Computed values

Mo2Ni3Ga8 (I-43d) was studied in r2SCAN, where its formation energy equals -0.26 eV per atom.
Within r2SCAN+rVV10, Rb2Ac3AsS4 (R-3m) is found to have a formation energy of -2.10 eV per atom.
Within PBEsol, orthorhombic LaZrCoAu (Amm2) is found to have a formation energy of -0.27 eV per atom.
monoclinic Sr2Pt13Au4 (C2/m) was studied in r2SCAN, where its formation energy equals -0.34 eV per atom.
Within r2SCAN, tetragonal Y4SiAs2Br (I4/mmm) is found to have a formation energy of -1.51 eV per atom.
Within r2SCAN+rVV10, monoclinic Pd2TlPb4Bi (Cc) is found to have a formation energy of -0.16 eV per atom.
Within RPBE, trigonal NiCuGa (P3m1) (remark: doubtful: it includes the strain energy of another functional's geometry) is found to have a formation energy of 0.01 eV per atom.
Within r2SCAN+rVV10, monoclinic Sr2MnO3(OH) (P2_1) is found to have a formation energy of -2.52 eV per atom.
Within r2SCAN+rVV10, orthorhombic CaLu2Po4 (Imma) is found to have a formation energy of -1.31 eV per atom.
orthorhombic VW2MoC4 (Pmm2) was studied in SevenNet-0 (machine-learned potential), where its formation energy equals -0.18 eV per atom.
Ni2FeGe (P4/mmm) was studied in r2SCAN, where its formation energy equals -0.14 eV per atom. Measurements on Ni2FeGe (alloy, Pm-3m) find a formation enthalpy of -103.2 kJ/mol (high-temperature direct reaction calorimetry).
LaRhGa (Pnma) was studied in r2SCAN, where its formation energy equals -0.88 eV per atom.